First-principles data

Ga2Cu2ZrHf (#187) by r2SCAN => electrons per atom (filled shells, Hf 5d) 3.1, band centre from the Fermi level (filled shells, Hf 5d) -2.42 eV, electrons per atom (filled shells, Zr 4d) 3.1, band centre from the Fermi level (filled shells, Zr 4d) -2.05 eV, electrons per atom (filled shells, Cu 3d) 9.6, band centre from the Fermi level (filled shells, Cu 3d) -3.59 eV
CoC2O4·4H2O (P-1) by r2SCAN+U+rVV10 => bulk over shear modulus 2.10, longitudinal sound speed 4.40 km/s, transverse sound speed 2.37 km/s, mean sound speed 2.65 km/s, Debye temperature 382 K, minimum lattice thermal conductivity 1.2 W/(m K)
VO(AsO4) (vanadyl arsenate) (#9) by r2SCAN => bulk modulus 52 GPa
AlZnIrHf (#216) by r2SCAN => formation energy -0.71 eV/atom
Hf2AlC (R-3m) by r2SCAN+SOC => density of states within about 0.2 eV of the Fermi level 0.259 states/eV per atom, mean Fermi velocity 5.940 10⁵ m/s
Al3CuPd2Zr3 (#189) by r2SCAN => shear modulus 47.9 GPa, Young's modulus 129 GPa, Poisson ratio 0.35, density 6.72 g/cm³, hydrostatic bulk modulus 140 GPa, universal anisotropy index 6.5
Co2CaAs2 (#139) by r2SCAN => magnetisation 0.24 T, spin polarisation at Fermi level 16 %
NiGd2BaO5 (#71) by HSE06 => sizes of the largest moments within atomic spheres (Gd) 6.87 μB, sizes of the largest moments within atomic spheres (Ni) 1.63 μB
Ni16Mg6As7 (#225) by r2SCAN => density 7.16 g/cm³, cohesive energy 3.96 eV/atom, states at Fermi level 0.423 per eV per atom
CaZn(CO3)2 (P-4n2) by an estimate of Ce³⁺'s light (PBEsol ΔSCF and a learned potential's force constants, scaled to measurement) => estimated energy of Ce³⁺'s 5d-4f emission 3.10 eV
MgGeP2(001) (I-42d)/CdS(100) (F-43m) by r2SCAN+rVV10 => shortest distance across 2.35 Å
amorphous Ge0.14Sb0.05Te0.81 by r2SCAN with HSE06's shift (remark: a learned potential made the glass; this method failed a lab check: Tauc gap, between like materials) => calculated Tauc gap 0.638 eV